Calculated properties

r2SCAN predicts that Al2 As2 O9 Rb2 (space group P1̄, No. 2) has an energy above the ground-state hull of 21 meV/atom, a cohesive energy (E_coh) of 4.90 eV per atom and a mass per unit volume of 3.49 g/cm³. optB86b-vdW predicts that Po2 Te1 (space group P3₁12, No. 151) has a mass per unit volume of 8.44 g/cm³, an energy relative to competing phases of 15 meV/atom and a total density of states (TDOS) at E_F of 0.03 per eV per atom. r²SCAN+SOC gives Ge3 Nb1 Si1 Ti1 (space group C2, No. 5) (remark: doubtful: it includes the strain energy of another functional's geometry) an E_form of -0.39 eV per atom. r2SCAN gives Ga2 Mg3 Ni6 (space group Im3̄m, No. 229) a real part ε_1 of the complex permittivity for 633 nm light of -7.4 and an imaginary permittivity ε″ at 633 nm of 18. HISS gives Al3 Au1 Zr2 (space group R3̄m, No. 166) a lowest ω_opt(Γ) (< 0 if imaginary) of 98.79 cm^-1. r2SCAN gives La2 Pt9 Rh1 (space group Cmmm, No. 65) a ρλ product along the least favorable axis of 16.1 ×10⁻¹⁶ Ω m². r2SCAN gives Nb1 W5 (space group Cmmm, No. 65) a Bader partial charge averaged over Nb sites of 0.80 e and a Bader partial charge averaged over W sites of -0.16 e. r2SCAN gives ErSi (space group Cmcm) a bare plasma frequency ω_pl of 4.02 eV, a root-mean-square Fermi velocity of 5.37 ×10⁵ m/s, a bulk resistivity × electron mean free path of 16.9 ×10⁻¹⁶ Ω m², an ω_p,min of 2.26 eV, a maximum Drude plasma frequency of 5.87 eV and a ρλ along the most favorable axis of 7.87 ×10⁻¹⁶ Ω m². r2SCAN gives TiSn (space group Pnma) an imaginary part of the interband dielectric function at 0.5 eV of 72, an imaginary part of the interband dielectric function at 0.75 eV of 42, an imaginary part of the interband dielectric function at 1 eV of 30, an imaginary part of the interband dielectric function at 1.25 eV of 27, an imaginary part of the interband dielectric function at 1.5 eV of 24 and an imaginary part of the interband dielectric function at 2 eV of 14. r²SCAN+U predicts that Cl6 Ge1 Mn1 Na2 (space group R3, No. 146) has a hole eff. mass (ab plane) of 2.9 m_0 and a m*_h,∥c of 1.9 m_0. r2SCAN predicts that a neutral native Re interstitial in Br6 Rb2 Re1 (space group Fm3̄m, No. 225) (cell size N_atoms = 36) (remark: not the ground state) has a maximum atomic displacement in the host lattice of 1.024 angstrom. r²SCAN+rVV10 gives Hf-Al-O-N glass (cation ratio Hf:Al = 59:41, N/(N+O) = 0.42) (remark: a learned potential made the glass) a Cahill minimum lattice thermal conductivity at 300 K of 1.0 W/mK, a Cahill minimum lattice thermal conductivity κ_min at high temperature of 1.2 W/mK, a longitudinal sound velocity of 5.46 km/s and a shear wave velocity of 2.92 km/s. r²SCAN+SOC predicts that As3 Sc4 Se1 (space group Cmmm, No. 65) (fixed Sc₄Sb₃Se cell) has a DOS within ~0.2 eV of E_F of 0.342 states/eV per atom. r2SCAN predicts that Au1 Mn1 Pd14 (space group P4/mmm, No. 123) has a logarithmic volume derivative of the magnetic moment of 0.75 and a modulus of hydrostatic compression of 176 GPa. r²SCAN+rVV10 gives a NbRuSb(110) (F4̄3m)/Cu₃VS₄(110) (P4̄3m) stack an ideal work of separation (W_sep) of 1.52 J m-2, a shortest film–substrate distance of 2.39 angstrom and an interface dipole (ID) of -1.69 eV. r²SCAN+rVV10 predicts that C13H22B2N2Zn (space group P-1) has a C24 of -0.2 GPa, a C25 of -0.5 GPa, a C26 of 3.6 GPa, a C34 of -0.8 GPa, a C35 of -0.8 GPa and a C36 of -1.8 GPa. r2SCAN gives Cu1 Ni1 Pd6 Zn4 (space group I4/mmm, No. 139) (remark: doubtful: a missing or small moment may come from starting with too little spin, or none) a DOS within ~0.4 eV of E_F of 0.545 states/eV per atom, a highest phonon frequency at q = 0 for the cell used in the calculation of 227.9 cm^-1 and a mixing enthalpy with respect to P4/mmm Pd₃CuZn₂ and P4/mmm Pd₃NiZn₂ of 9.377 meV/atom. r2SCAN gives Ba2SrO3 (space group Fddd) (at 300 K) a phonon frequency below which 50% of the heat is carried of 41 cm^-1 and a phonon frequency below which 90% of the heat is carried of 202 cm^-1. PBEsol gives YWO4 (space group Cmmm) a lowest ω_opt(Γ) (< 0 if imaginary) of 31.61 cm^-1. r2SCAN predicts that the (110) surface of EuNiGe2 (space group Cmcm) (ending in Eu over Ge) has a sphere-integrated magnetisation of the outermost europium atoms of 6.82 μ_B. r2SCAN gives Pt5Zn3 (space group Cmmm) a volume of 14.5 Å³/atom. r²SCAN + spin-orbit coupling gives C1 Ge1 Ti1 V1 (space group P6₃mc, No. 186) a μ₀M_spin of 0.13 T. HSE06 predicts that K-site Ba in antifluorite K₂Te has a (+1/0) CTL above the VBM of 2.85 eV and a (+1/0) CTL below the CBM of 0.14 eV. r2SCAN predicts that Pd1 Sn6 Sr2 (space group P3̄m1, No. 164) has a 4d-projected local density of states at the Fermi level per eV per strontium atom of 0.23, a 4d-projected local density of states at the Fermi level per eV per palladium atom of 0.15, a 5s-projected local density of states at the Fermi level per eV per tin atom of 0.071 and a 5p-projected local density of states at the Fermi level per eV per tin atom of 0.34. r2SCAN gives Br1 Cl2 Cs2 I1 Pb1 (space group Imm2, No. 44) an E_form of -1.77 eV per atom. Experimentally, S (Fddd) has a volume of 26.15 Å³/atom (293 K, diffraction). r²SCAN+D3(BJ) predicts that S (space group P2₁/c, No. 14) has a volume of 25.2 Å³/atom. r2SCAN predicts that Al4 Mo2 Y1 (space group I4/mmm, No. 139) has a compression modulus of 141 GPa. r2SCAN gives Ga4 Y3 (space group Cmcm, No. 63) a density of states at the Fermi energy of 0.50 per eV per atom. r²SCAN+rVV10 predicts that a Co₂B(101) (I4/mcm)/BN(0001) (P6₃/mmc) stack has a shortest film–substrate distance of 2.53 angstrom and an interface dipole (ID) of 1.05 eV. HSE06 predicts that holes in Nd(OH)2Cl (space group P21/m) has a Seebeck coefficient (1e+18 cm⁻³ doping, 600 K) of 740 μV/K, a Seebeck coefficient (1e+19 cm⁻³ doping, 600 K) of 542 μV/K, a Seebeck coefficient (1e+20 cm⁻³ doping, 600 K) of 348 μV/K and a Seebeck coefficient (1e+21 cm⁻³ doping, 600 K) of 172 μV/K. PET-MAD-S 1.6 (machine-learned potential) predicts that NaClF (space group I4/mmm) (+1.6% biaxial strain in the (110) plane, other dimensions held) has an energy relative to the unstrained structure of 1.842 meV/atom and an average in-plane stress (tensile positive) of 1.030 GPa. r2SCAN predicts that Cu2CoSiS4 (space group Pc) (remark: not the ground state) has a lowest ω_opt(Γ) (< 0 if imaginary) of 72.06 cm^-1.